Calculated properties

* Al2CO (space group R-3m): DFT (r2SCAN) ion-clamped dielectric constant 5.38, ε_ion 9.10, refractive index 2.32, Δn 0.131, below-gap reflectance 0.158, electronic dipole polarizability 5.61 Å³ per formula unit [experimental value: Al2CO (hexagonal, P63mc): refractive index 2.16 (at 589 nm, along c)]
* O2Sr (space group No. 62): DFT (r2SCAN) ion-clamped dielectric constant 2.97, ε_ion 5.68, refractive index 1.72, Δn 0.132, below-gap reflectance 0.071, electronic dipole polarizability 4.32 Å³ per formula unit
* La6O18ScY5 (space group No. 14): DFT (r2SCAN) ion-clamped dielectric constant 4.30, wavenumber of the lowest optical phonon at the Γ point 51 1/cm, frequency of the highest optical mode at the Γ point (LO–TO splitting included) 620 1/cm, average polar-mode frequency ⟨ω⟩ 99 1/cm
* InLaO3 (space group No. 185): hybrid DFT (HSE06) ion-clamped dielectric constant 3.91, refractive index 1.98, Δn 0.005, below-gap reflectance 0.108, electronic dipole polarizability 9.21 Å³ per formula unit
* BaMoO8P2 (space group No. 2): r²SCAN+U and HSE06 ion-clamped dielectric constant 3.11, ε_ion 7.85, refractive index 1.76, Δn 0.081, below-gap reflectance 0.076, electronic dipole polarizability 16.8 Å³ per formula unit
* ε-GaTe: hybrid DFT (HSE06) ion-clamped dielectric constant 8.25, refractive index 2.87, Δn 0.410, below-gap reflectance 0.234, electronic dipole polarizability 10.3 Å³ per formula unit [experimental value: GaTe (C2/m): electronic permittivity 6.2]
* Ruddlesden–Popper Ag2La2O10Ti3: DFT (r2SCAN) ion-clamped dielectric constant 5.57, refractive index 2.36, Δn 0.009, below-gap reflectance 0.164, electronic dipole polarizability 30.6 Å³ per formula unit, frequency of the highest polar LO mode 863 1/cm
* C16H12CoN8 (space group P-1): hybrid DFT (HSE06) ion-clamped dielectric constant 3.03, refractive index 1.74, Δn 0.551, below-gap reflectance 0.073, electronic dipole polarizability 37.3 Å³ per formula unit
* Y2Hf3O9 (space group P-1): DFT (r2SCAN) ion-clamped dielectric constant 4.31, wavenumber of the lowest optical phonon at the Γ point 82 1/cm, frequency of the highest optical mode at the Γ point (LO–TO splitting included) 799 1/cm, average polar-mode frequency ⟨ω⟩ 174 1/cm
* AlLaTe2 (space group No. 6): hybrid DFT (HSE06) ion-clamped dielectric constant 14.9, refractive index 3.86, Δn 0.825, below-gap reflectance 0.346, electronic dipole polarizability 23.0 Å³ per formula unit
* PbTiO3 (space group R-3c): DFT (r2SCAN) (remark: has imaginary modes) ion-clamped dielectric constant 7.59, refractive index 2.76, Δn 0.007, below-gap reflectance 0.219, electronic dipole polarizability 9.99 Å³ per formula unit, frequency of the highest polar LO mode 668 1/cm [experimental value: PbTiO3 (P4mm): electronic permittivity 7 (300 K), refractive index 2.668 (ceramic, at 633 nm, 300 K, ellipsometry)]
* Cr4OF11 (space group P1): hybrid DFT (HSE06) ion-clamped dielectric constant 2.97, refractive index 1.72, Δn 0.243, below-gap reflectance 0.070, electronic dipole polarizability 17.3 Å³ per formula unit
* high-pressure clinoenstatite (MgO3Si) (space group No. 15): hybrid DFT (HSE06) ion-clamped dielectric constant 2.74, refractive index 1.65, Δn 0.015, below-gap reflectance 0.061, electronic dipole polarizability 4.42 Å³ per formula unit [experimental value: MgO3Si (Pbca): electronic permittivity 2.76 (along a, 60 K, polarised infrared reflectance); MgO3Si (clinoenstatite): refractive index 1.66 (at 589 nm, single value); MgO3Si (enstatite, Pbca): size of the birefringence 0.009 (single crystal, at 589 nm, natural gem mineral)]
* AlHO4Sr3 (space group No. 140): DFT (r2SCAN) ion-clamped dielectric constant 3.46, ε_ion 12.8, refractive index 1.86, Δn 0.007, below-gap reflectance 0.090, electronic dipole polarizability 13.6 Å³ per formula unit
* SrMnAsF (space group P4/nmm): hybrid DFT (HSE06) ion-clamped dielectric constant 6.14, refractive index 2.48, Δn 0.582, below-gap reflectance 0.181, electronic dipole polarizability 11.7 Å³ per formula unit
* 6H-perovskite Ba3CaO9Sb2: hybrid DFT (HSE06) ion-clamped dielectric constant 3.48, refractive index 1.87, Δn 0.033, below-gap reflectance 0.091, electronic dipole polarizability 25.2 Å³ per formula unit